First-principles data

Formula	Symmetry	Case	Method	Remark	Result	experiment
Ag2HfSn	P4/mmm	119Sn Mössbauer spectrum	DFT-r2SCAN	-	tin isomer shift referenced to SnO2 or CaSnO3 1.85 mm/s; tin quadrupole splitting Δ -2.30 mm/s; principal EFG component Vzz at the Sn site 27.7 ×10²¹ V/m²; asymmetry parameter of the electric field gradient at Sn 0.00	-
Pu3PN3	R-3	-	DFT-r2SCAN	-	atomization energy per atom 5.32 eV/atom; D_calc 10.45 g/cm3	-
LaTaON2	Pmc21	-	DFT-r2SCAN	-	O a-axis RMS displacement at 298 K 0.080 Å; root mean square displacement (RMSD) of O along the crystallographic b axis at 298 K 0.069 Å; u_rms of O along c at 298 K 0.081 Å; N a-axis RMS displacement at 298 K 0.083 Å; root mean square displacement (RMSD) of N along the crystallographic b axis at 298 K 0.088 Å; u_rms of N along c at 298 K 0.084 Å	-
Hf4Ni4Si7	I4/mmm	-	DFT-r2SCAN	-	DOS(EF) 0.40 per eV per atom	-
ScZr5C6	C2/m	-	DFT-r2SCAN	-	DOS(EF) 0.24 per eV per atom	-
ErAu4	I4/m	-	DFT-r2SCAN	-	K0 132 GPa	-
Sr3Cu2Cd2As4	P-3m1	neutral vacancy on the cadmium sublattice, Cd-rich	DFT-r2SCAN	-	formation energy of the unrelaxed defect 1.30 eV; ΔM_net 0.0 μ_B	-
TaV2Sb	P4_2/mmc	-	DFT-r2SCAN	-	reflectance at 450 nm 57 %; reflectance at 550 nm 59 %; reflectance at 633 nm 59 %; reflectance at 650 nm 59 %	-
Cs2SnAs2S6	P-3m1	-	r2SCAN+rVV10	-	principal EFG component Vzz at the Cs site -0.94 ×10²¹ V/m²; asymmetry parameter of the electric field gradient at Cs 0.00; size of the Cs NMR quadrupolar coupling CQ 0.078 MHz; highest pure quadrupole resonance frequency of cesium 0.017 MHz; principal EFG component Vzz at the Sn site -1.62 ×10²¹ V/m²; asymmetry parameter of the electric field gradient at Sn 0.00	-
Cd2GeSiAs4	I-4	-	r2SCAN+rVV10	-	net spin moment 0.00 μB/atom	-
HoPdBi	F-43m	Sn on Bi's site, in the growth that favours it most	r2SCAN with HSE06 band edges	Its formation energy is below zero at every Fermi level, so either the crystal takes up this defect in bulk, or a competing phase that would limit it isn't listed	formation energy at the VBM for charge state 0 -0.29 eV; formation energy at the VBM for charge state -1 -0.28 eV	-
ordered Mg0.25Cd0.25Zn0.5S	P-42m	-1% biaxial strain in the (001) plane	DFT-PBEsol	-	wavenumber of the lowest-lying optical phonon at the Brillouin zone centre (negative if imaginary) 66.87 cm⁻¹	-
SrNiCu4	Cmmm	-	DFT-r2SCAN	-	volume 15.2 Å³/atom	-
KPrPdO3	C2/m	mobile electrons	r2SCAN with spin–orbit coupling	The undoped crystal's own electrons and holes change the coefficient by 10 μV/K or more up to 10¹⁸ per cm³ at 600 K and up to 10¹⁹ at 900 K, and the second set's often at heavier doping and lower temperature too. Those values hang on the gap, and on giving electrons and holes the same relaxation time. r2SCAN usually makes a gap too narrow. In the DFT code and without spin-orbit coupling, HSE06 gives these bands a gap of 2.33 eV	peak relaxation-time-normalized power factor at 300 K 26 ×10¹⁰ W/(m K² s); peak relaxation-time-normalized power factor at 600 K 50 ×10¹⁰ W/(m K² s); peak relaxation-time-normalized power factor at 900 K 72 ×10¹⁰ W/(m K² s)	-
FrPuF6	R-3	-	DFT-r2SCAN	-	local magnetic moment on Pu 2.65 μ_B	-
NiTeO3	P63	-	r2SCANh	-	calculated smallest direct band-gap energy Eg,dir 4.38 eV; calculated band gap with SOC 4.15 eV; D_calc 5.50 g/cm3; formation energy with respect to competing phases 29 meV atom⁻¹	-
NaDySe2	R-3m	bromine-on-selenium substitution, in the growth that favours it most	r2SCAN+rVV10 with HSE06 band edges	-	formation energy at the VBM for charge state +1 -1.75 eV; formation energy at the VBM for charge state 0 0.83 eV	-
As2Te2Se	R-3m	temperature: 900, bands: hse06, carriers: electrons, doping: 19	r2SCAN's bands fitted to HSE06's (with spin-orbit coupling)	-	HSE06+SOC band gap of the bands used 0.62 eV	-
monoclinic ZrO2	P21/c	N on O's site next to Sc on Zr's site	DFT-r2SCAN	-	lowest energy found relative to the nearest-neighbour configuration for defects 3.88 Å apart in charge state -2 -0.17 eV; lowest energy found relative to the nearest-neighbour configuration for defects 4.05 Å apart in charge state -2 -0.15 eV; lowest energy found relative to the nearest-neighbour configuration for defects 4.27 Å apart in charge state -2 -0.17 eV; lowest energy found relative to the nearest-neighbour configuration for defects 4.4 Å apart in charge state -2 -0.19 eV; lowest energy found relative to the nearest-neighbour configuration for defects 4.47 Å apart in charge state -2 -0.17 eV; lowest energy found relative to the nearest-neighbour configuration for defects 4.52 Å apart in charge state -2 -0.14 eV	-
ScMgPt2Ga4	Amm2	(100) surface, ending in Ga over MgPt and, on the other side, ending in Ga over ScPt	DFT-r2SCAN	-	average surface energy of the two slab faces 1.32 J m⁻²; half the trace of the mean surface stress tensor (tensile positive) 1.8 N/m	-
ReSbOF9	P2_1/c	-	r2SCAN+rVV10	-	occupation n_5d per Re atom 3.9; VBM-referenced center of mass of the occupied Re 5d partial DOS -6.14 eV; occupation n_5s per Sb atom 0.6; VBM-referenced center of mass of the occupied Sb 5s partial DOS -10.08 eV; occupation n_5p per Sb atom 0.8; VBM-referenced center of mass of the occupied Sb 5p partial DOS -6.68 eV	-
Ag2HgSiTe4	I-42m	-	r2SCAN+rVV10	-	electron density-of-states effective mass 0.052 m₀; conduction band effective density of states Nc at 300 K 3e+17 per cm³; energy offset of the second conduction band from the first 1.56 eV; hole effective mass 0.48 m₀; valence-band density-of-states effective mass 1.0 m₀; effective DOS Nv (T = 300 K) 2.5e+19 per cm³	-
CoPd6Zn5	Immm	-	DFT-r2SCAN	-	net spin moment 0.18 μB/atom	-
V4Ge2CN	P-3m1	-	DFT-r2SCAN	The state that began with all its spins parallel has lost its moments, and lies 13 meV per spin above this order in r2SCAN, which is far less than parallel spins do in the model. So its spins don't follow the model, and none of these values can be relied on	T_MFA 388 K	-
Pu2SbTe	P4/mmm	-	r2SCAN+rVV10	-	average Bader charge of Pu 1.38 e; average Bader charge of Sb -1.48 e; average Bader charge of Te -1.27 e	-
Mg3Pd12Sb	P4/mmm	-	DFT-r2SCAN	-	resistivity–mean free path product along the worst axis 20.1 ×10⁻¹⁶ Ω m²	-
CaCoN3	C2/m	-	r2SCAN shifted to the HSE06 gap	-	calculated optical absorption onset relative to Eg 0.27 eV; photon energy hν at the 10 per micron onset of direct absorption 2.56 eV; theoretical maximum power conversion efficiency of a 0.5 μm thick solar cell from direct absorption 20.5 %	-
Zr5Ru3	P4/mmm	-	MACE-MPA-0 (machine-learned potential)	-	formation energy -0.47 eV/atom	-
BiMg30CoO32	P4/mmm	-	r2SCAN+U	-	magnetization 0.038 T	-
ZrPo	P63/mmc	-	DFT-r2SCAN	-	volume 26.5 Å³/atom	volume 24.30 Å³/atom (diffraction)
Y3VO6	R-3	at 600 K	r2SCAN+U	-	median mean free path (MFP) of heat-conducting phonons 10 nm; median phonon group velocity (heat-carrying modes) 3.2 km s⁻¹; median phonon scattering time for heat-carrying modes 2.9 ps	-
Al3NPAs	Imm2	-	PET-OMAD-S (machine-learned potential)	-	volume 17.1 Å³/atom	-